First-principles data

When a (100) slab of cubic double perovskite Rb2KBiF6 (terminated by F over 2 Rb, from the bulk band edges) is calculated with HSE, the surface electron affinity is 0.52 eV.

When triclinic Bi$_{3}$O$_{2}$(AsO$_{4}$)$_{2}$ in P-1, no. 2 is calculated with r²SCAN, the energy above hull is 61 meV/atom, the cohesive energy is 4.04 eV/atom, the density is 7.26 g/cm³ and the formation energy with spin-orbit coupling is -1.200 eV/atom.

We ran r²SCAN on Na substituting for Sr in orthorhombic SrSnO3 in Pnma (1 in 8) and found that its lattice constant a is 5.717 Å, its lattice constant b is 8.078 Å, its lattice constant c is 5.716 Å, its mean distance from the doped site to its 8 nearest neighbours is 2.749 Å and its change in volume per atom is -0.422 %.

When amorphous Si71Sr15Al14 oxynitride with 50% N is calculated with r2SCAN with HSE06's shift (remark: a learned potential made the glass), the calculated Tauc gap is 4.867 eV and the refractive index at 633 nm is 1.792.

We ran HSE on tetragonal Mo$_{2}$Al$_{3}$ in I4/mmm, no. 139 (biaxial ε$_{∥}$ = -2.4%, (001) plane) (remark: doubtful) and found that its energy relative to the unstrained cell is 17.65 meV/atom.

We ran r2SCAN with HSE06 band edges on a hydrogen interstitial defect in orthorhombic Na$_{2}$LuMoO$_{4}$(PO$_{4}$) in Ibca, no. 73 (growth conditions most conducive to defect formation) (remark: further charges may be stable) and found that its formation energy with Fermi level at valence band top (charge +1) is -2.61 eV, its formation energy with Fermi level at valence band top (charge 0) is 1.93 eV and its formation energy with Fermi level at valence band top (charge -1) is 6.38 eV.

When hexagonal Ba$_{2}$CaZn$_{6}$ in P6/mmm, no. 191 is calculated with r²SCAN, the mean Bader charge (Ba) is 1.17 e, the mean Bader charge (Ca) is 1.40 e and the mean Bader charge (Zn) is -0.62 e.

When orthorhombic SrLaTiMoO$_{6}$ in Pmmm, no. 47 is calculated with HSE, the calculated least direct gap is 1.54 eV.

We ran ensemble Monte Carlo (on r2SCAN's valleys corrected by HSE06) on tetragonal ordered Mg$_{0.25}$Cd$_{0.25}$Zn$_{0.5}$Se in I-4, no. 82 and found that its mean velocity of electrons over their first 50 nm at 100 kV/cm is 3.01 10⁷ cm/s and its drift velocity of electrons at 100 kV/cm is 1.05 10⁷ cm/s.

When orthorhombic ordered Sr$_{0.5}$Ca$_{2.5}$Mg in Immm, no. 71 is calculated with r²SCAN, the nearest neighbours (Ca–Mg) is 3.52 Å and the nearest neighbours (Sr–Mg) is 3.97 Å.

We ran HSE06 + spin-orbit coupling on electrons in AgP2 in P21/c and found that its Seebeck coefficient at 900 K (doping 1e+18 per cm³) is -653 μV/K, its Seebeck coefficient at 900 K (doping 1e+19 per cm³) is -458 μV/K, its Seebeck coefficient at 900 K (doping 1e+20 per cm³) is -276 μV/K and its Seebeck coefficient at 900 K (doping 1e+21 per cm³) is -146 μV/K.

We ran PET-OMat-S (machine-learned potential) on orthorhombic BaPdSn$_{2}$ in Cmcm, no. 63 and found that its formation energy is -0.70 eV/atom.

When Ca3CrN4 in Pnma is calculated with r²SCAN, the mean Bader charge (Ca) is 1.48 e, the mean Bader charge (Cr) is 1.72 e and the mean Bader charge (N) is -1.54 e.

We ran r²SCAN on tetragonal CaFe$_{2}$P$_{2}$ in I4/mmm, no. 139 (remark: metallic, and in good metals electrons carry most of the heat) and found that its bulk over shear modulus is 1.53, its longitudinal sound speed is 5.09 km/s, its transverse sound speed is 3.01 km/s, its mean sound speed is 3.34 km/s, its Debye temperature is 394 K and its minimum lattice thermal conductivity is 0.97 W/(m K).

Experiment gives PdSb2 (Pa-3) a volume of 22.51 Å³/atom (diffraction). When orthorhombic PdSb$_{2}$ in Pnnm, no. 58 is calculated with revTPSS, the volume is 23.3 Å³/atom.

When the (001) surface plane of tetragonal Ba$_{5}$In$_{2}$Bi in I4/mcm, no. 140 (top layer Bi, then 2 Ba) is calculated with r²SCAN, the work function is 3.71 eV.

We ran HSE on YPd2F11 in I4/mcm and found that its calculated band gap is 3.37 eV.

When monoclinic FeSbS in P2$_{1}$/c, no. 14 is calculated with r²SCAN, the field gradient Vzz (Fe) is -5.04 ×10²¹ V/m², the field gradient's asymmetry (Fe) is 0.21, the field gradient Vzz (Sb) is 34.4 ×10²¹ V/m², the field gradient's asymmetry (Sb) is 0.20, the quadrupole coupling size (Sb) is 452 MHz and the highest NQR line (Sb) is 134 MHz.

When MgZn5S4Se2 in P3m1 is calculated with GGA-PBEsol, the lowest optical phonon at the zone centre (negative if imaginary) is 31.34 cm⁻¹, the mean electronic relative permittivity is 6.112, the mean lattice thermal conductivity at 300 K is 11.95 W/(m K), the lattice thermal conductivity across the c axis at 300 K is 14.01 W/(m K), the mean lattice thermal conductivity at 300 K with a single isotope of each element is 12.50 W/(m K) and the long-wavelength refractive index (mean over directions) is 2.472.

When the (0001) surface plane of rhombohedral CuGeAsTe in R3m, no. 160 (top layer As, then Ge) is calculated with r2SCAN+rVV10, the work function is 4.83 eV.

When tetragonal Cl5K2RbZn in #140 is calculated with r2SCAN+rVV10, the electron effective mass is 0.48 m_e.

When orthorhombic Sc$_{3}$Mn$_{2}$PdGe$_{3}$ in Amm2, no. 38 is calculated with r²SCAN, the volume is 17.3 Å³/atom.

When an oxygen monovacancy in Lu$_{3}$Ga$_{5}$O$_{12}$ garnet is calculated with r2SCAN with HSE06 band edges (remark: further charges may be stable), the emission width at 300 K (hole capture at charge +1) is 0.68 eV.

When hole carriers in zinc-blende BeS is calculated with HSE06 + spin-orbit coupling, the Seebeck coefficient at 300 K (doping 1e+18 per cm³) is 557 μV/K, the Seebeck coefficient at 300 K (doping 1e+19 per cm³) is 361 μV/K, the Seebeck coefficient at 300 K (doping 1e+20 per cm³) is 185 μV/K and the Seebeck coefficient at 300 K (doping 1e+21 per cm³) is 65 μV/K.